Simulation summary

r²SCAN gives Ba2WO5 [P4mm] (remark: without LO-TO splitting) a highest phonon wavenumber at q = 0 (without LO–TO splitting) of 778 cm⁻¹.
r²SCAN predicts that laurionite (ClHOPb) has a ΔE_hull of 0.0 meV per atom, a crystal binding energy relative to isolated atoms of 3.61 eV/atom, a density of 6.12 g/cc and a SOC-corrected formation energy of -1.209 eV/atom. When it is measured, the density is 6.24 g/cm³ (laurionite, specific gravity) and the formation enthalpy is -110.1 kcal/mol (laurionite).
r²SCAN+rVV10 gives orthorhombic HO3PSn [Cmce] a hole self-trapping energy of 0.08 eV and a single-particle level of the hole polaron measured from the VBM of 0.40 eV.
PBE0 predicts that a defect pair of a Ta atom occupying a Hf lattice site and a La atom occupying a Hf lattice site in ordered Hf0.5Zr0.5O2 [Pc] (ordered alloy structure) (remark: some electrons of La_Hf–Ta_Hf(-4) may be the host's own; some electrons of Ta_Hf(-3) may be the host's own) has an E_b (positive if bound) for La(Hf) (q = -1) + Ta(Hf) (q = -3) → (La(Hf)-Ta(Hf)) (q = -4) of -0.17 eV.
r²SCAN predicts that trigonal BiO6PdTe [P-31c] has a CBM effective mass of 0.97 m0.
r²SCAN gives rhombohedral MoO12Sc6 [R-3] a calculated E_gap of 2.79 eV.
GGA-PBEsol predicts that a (001) film of ZrNb2Mo2 (about 9 Å thick (on the ordered crystal's own axes), with W for the outermost Mo) has a vacuum work function of 4.59 eV.
r²SCAN with HSE06 band edges predicts that interstitial Pt in PtS [P42/m] (remark: further charges may be stable) has an emission linewidth at 300 K for electron capture by the +2 charge state of 0.18 eV.
r²SCAN predicts that tetragonal CaGe2MgPd [I-4m2] has a bulk elastic modulus of 78 GPa.
HSE12s gives the orthorhombic Cd2MgS3 (010) surface [Cmc21] (slab thickness = 7.1 Å) a surface EA of 3.66 eV.
SCAN+rVV10 gives monoclinic Ag2O2Pb [C2/c] (ε_biax = -2.4% in the (010) plane) a calculated E_gap of 1.33 eV.
r²SCAN gives AcPdIrO6 [P-31c] a CBM effective mass of 12.00 m0.
r²SCAN predicts that CrB-type GeY has an electron-phonon coupling strength of 0.32, a Σλ_ν/λ for the three lowest phonon branches (ν = 1–3) of 36 %, a critical temperature for superconductivity of 0.00 K, a T_c^aniso of 0.00 K, an electronic specific heat coefficient γ including electron-phonon enhancement of 2.7 mJ/(K² mol of formula units) and a spin-summed Fermi-level DOS of 0.44 per eV per atom.
GGA-PBEsol predicts that monoclinic CsGaKPb2Tl [Pm] (m/n superlattice, m = 2, n = 2) has an average volume per atom of 36.1 Å³/atom.
r²SCAN gives orthorhombic Ge3Ni2Y2 [Cmcm] a formation energy from the elements of -0.76 eV/atom.
r²SCAN+rVV10 with HSE06 band edges gives PtF4(100) [Fdd2] covered by La2SiO5(010) [P21/c], coincidence cell 3 a valence band discontinuity ΔE_v (positive if higher in La2SiO5) of 0.521 eV and a conduction band discontinuity ΔE_c (positive if higher in La2SiO5) of 3.46 eV.
rev-vdW-DF2 predicts that orthorhombic ordered Mg0.5Cd0.5PbO2 [Pmm2] has a bulk elastic modulus of 28 GPa.
GGA-PBEsol predicts that L10 FePt has a mean density of states in a window of roughly ±0.2 eV centred on E_F of 0.647 states/eV per atom, an average electron speed at the Fermi level of 5.121 10⁵ m/s, a degree of spin polarisation around E_F of -34.84 %, a largest local magnetic moment (spin contribution) of 2.855 Bohr magnetons, a magnetocrystalline anisotropy energy E_MCA (positive favors an easy axis) of 1.469 meV per atom and a uniaxial magnetocrystalline anisotropy constant K_u (positive for easy axis) of 17.55 MJ/m³. Measurements on it find an ordered moment of 2.8 μB (for Fe, by neutron diffraction, on a bulk sample). Measurements on FePt (L1_0, P4/mmm) find a magnetic anisotropy constant of 7 MJ/m³ (K1).
r²SCAN with spin–orbit coupling predicts that electrons in rhombohedral Ag6F8Mg [R-3] (remark: The undoped crystal's own electrons and holes change the coefficient by 10 μV/K or more up to 10¹⁸ per cm³ at 900 K, and the second set's often at heavier doping and lower temperature too. Those values hang on the gap, and on giving electrons and holes the same relaxation time. r2SCAN usually makes a gap too narrow. HSE06 gives these bands a gap of 2.28 eV) has a thermopower S with 1e+18 carriers/cm³ at 300 K of -408 μV/K, a thermopower S with 1e+19 carriers/cm³ at 300 K of -217 μV/K and a thermopower S with 1e+20 carriers/cm³ at 300 K of -71 μV/K.
r²SCAN+rVV10 predicts that trigonal CaCl6Hf [P-31c] has a calculated E_gap of 4.62 eV.
r²SCAN+U predicts that triclinic F6MnNb [P-1] has a pressure coefficient of the highest-frequency mode of -10.3 cm-1/GPa, a Grüneisen parameter of the highest-frequency mode of -0.15, a lowest Grüneisen parameter among modes from 50 cm-1 upward of -1.2 and a volumetric elastic modulus of 8.9 GPa.
r²SCAN gives orthorhombic CaGa2O4 [Pna21] (remark: signs depend on the cell's orientation) a linear electro-optic coefficient r13 of 1.00 pm/V, a linear electro-optic coefficient r23 of 0.50 pm/V, a linear electro-optic coefficient r42 of 0.46 pm/V, a linear electro-optic coefficient r33 of 0.17 pm/V and a linear electro-optic coefficient r51 of 0.13 pm/V.
r²SCAN predicts that monoclinic InLiO7P2 [P21] has an rms vibrational amplitude of lithium along a single axis at T = 298 K of 0.126 Å, an rms vibrational amplitude of indium along a single axis at T = 298 K of 0.077 Å, an rms vibrational amplitude of phosphorus along a single axis at T = 298 K of 0.076 Å and an rms vibrational amplitude of oxygen along a single axis at T = 298 K of 0.103 Å.
r²SCAN predicts that rhombohedral PSc2Te [R-3m] has a CIE L* of 64, a CIE a* of 3, a CIE b* of 1 and a C* value in CIELAB color space of 3.
HSE gives hexagonal Mn3O8Zn2 [P63mc] a highest Mn on-site moment magnitude within atom-centered spheres of 2.62 Bohr magnetons.
r²SCAN shifted to the HSE06 gap predicts that rhombohedral InS2Sc [R-3m] has a refractive index at 589 nm (E ⊥ c) of 3.27 and a c-axis refractive index at 589 nm of 3.48.
r²SCAN gives alpha-MgCl2 [R-3m] a formation energy from the elements of -2.16 eV/atom. As measured, it has a formation enthalpy of -153.28 kcal/mol (chloromagnesite).
mBEEF predicts that cubic LaMg4Y [F-43m] has a calculated E_gap of 0.00 eV.
r²SCAN predicts that orthorhombic Rh4Sc5Si6 [Immm] has a 3d-projected local density of states at the Fermi level per eV per scandium atom of 0.63, a 4d-projected local density of states at the Fermi level per eV per rhodium atom of 0.39 and a 3p-projected local density of states at the Fermi level per eV per silicon atom of 0.24.
r²SCAN predicts that MoMnFeAl [F-43m] has a bulk elastic modulus of 150 GPa.
r²SCAN predicts that orthorhombic Al2La3Zn9 [Immm] has a nearest-neighbour Zn–Zn distance of 2.50 Å, a shortest Zn–Al bond length of 2.62 Å and a shortest La–Zn bond length of 3.11 Å.
r²SCAN predicts that tetragonal AlCoNi6 [P4/mmm] has a density of 8.42 g/cc.